BaSrPt₂Pb₆ in Amm2, No. 38
functional: TM
DOS within ~0.2 eV of EF: 0.429 states/eV per atom

Ba₃Ca in P4/mmm, No. 123, same cell size and shape as Ba₃Sr
functional: PBEsol
remark: doubtful: the average over energy may be far from the value at the Fermi level itself, and can even change the other way
DOS within ~0.2 eV of EF: 1.514 states/eV per atom

TiNbCo₃Al₃ in Pmm2, No. 25
functional: r²SCAN
remark: doubtful
DOS within ~0.2 eV of EF: 0.553 states/eV per atom
spin polarisation of the electronic states near the Fermi level: 0.23 %
maximum spin magnetic moment on a single atom: 1.618 μ_B

CuSn₂Te₃ in Immm, No. 71, same cell size and shape as AgSn₂Te₃
functional: PBEsol
DOS within ~0.2 eV of EF: 0.435 states/eV per atom

GeSiC in I4̄m2, No. 119, (100) facet, 8.3 Å thick
functional: r2SCAN+D3(BJ)
DOS within ~0.2 eV of EF: 0.192 states/eV per atom

TiV₂Mn in Immm, No. 71
functional: PBEsol+SOC
DOS within ~0.2 eV of EF: 1.036 states/eV per atom

ZrNbMo in P3m1, No. 156
functional: PBEsol
DOS within ~0.2 eV of EF: 1.154 states/eV per atom
average Fermi velocity: 3.941 10⁵ m/s
isotropic shear modulus μ (Hill approximation): 32.77 GPa
VRH-averaged elastic modulus E: 92.12 GPa
C11: 205.5 GPa
C12: 163.5 GPa

NiAs-type chromium monoselenide in P6₃/mmc, No. 194
functional: PBEsol
remark: not the ground state
DOS within ~0.2 eV of EF: 0.765 states/eV per atom
average Fermi velocity: 3.508 10⁵ m/s
spin polarisation of the electronic states near the Fermi level: 41.85 %
maximum spin magnetic moment on a single atom: 3.148 μ_B
measured: ordered moment 2.9 μB (powder, for Cr, in the basal plane, neutron diffraction)

PbZnSnTe₃ in Imm2, No. 44
functional: LDA
DOS within ~0.2 eV of EF: 0.225 states/eV per atom

SrMgAl4 in P6/mmm, on the lattice of SrMgGa4
functional: HSE06
DOS within ~0.2 eV of EF: 0.311 states/eV per atom

MgPt₆Ag in Fm3̄m, No. 225
functional: LDA
remark: doubtful
DOS within ~0.2 eV of EF: 0.820 states/eV per atom

LaNiRuIn₂ in P4/nmm, No. 129
functional: r²SCAN
DOS within ~0.2 eV of EF: 0.467 states/eV per atom